Calculated properties

Within r²SCAN, ScZrFe4 [F-43m, #216] is found to have a bulk modulus B of 132 GPa.
Within r²SCAN, Sr2PdGe [Amm2] is found to have an absorption cross section per particle volume (C_abs/V) for a small sphere immersed in water, 400 to 700 nm of 22 μm²/μm³ and an absorption cross section per particle volume (C_abs/V) for a small sphere immersed in water, 700 to 1350 nm of 5.0 μm²/μm³.
Within HSE06, Na4Au2BiAs [Amm2, #38] is found to have a calculated lowest direct bandgap of 0.74 eV, a calculated energy gap including spin-orbit interaction of 0.49 eV and a calculated minimum vertical band gap in the presence of SOC of 0.49 eV.
A film, in (110) orientation, of CoGaGe (about 10 Å thick (on the ordered crystal's own axes), with Fe for the outermost Co) was studied in PBEsol, where its density of states within about 0.2 eV of the Fermi energy equals 0.784 states/eV per atom, its near-E_F spin polarization equals -25.75 % and its max. atomic spin moment m_s equals 1.693 Bohr magnetons.
Within r²SCAN+rVV10, AuS [C2/m] (at 600 K) is found to have a median v_g of heat-carrying phonons along the direction of lowest κ of 0.69 km/s and a κ-weighted median phonon lifetime for transport along the least conductive direction of 19 ps.
Within r²SCAN, Sc2IrPt [P4/mmm, #123] is found to have an imaginary part of the dielectric constant due to interband transitions at 3 eV of 5.7 and an imaginary part of the dielectric constant due to interband transitions at 5 eV of 16.
Within r²SCAN, the O_{As}–Zn_{Ga} pair in zinc-blende GaAs is found to have an E_b ((O_{As}-Zn_{Ga})^× from O_{As}^• + Zn_{Ga}′, > 0 is attractive) of 0.74 eV.
PdGa [P213, #198] was studied in r²SCAN-L, where its E_f equals -0.59 eV atom⁻¹. Measurements on it find a formation enthalpy of -143 kJ/mol (by high-temperature direct synthesis calorimetry).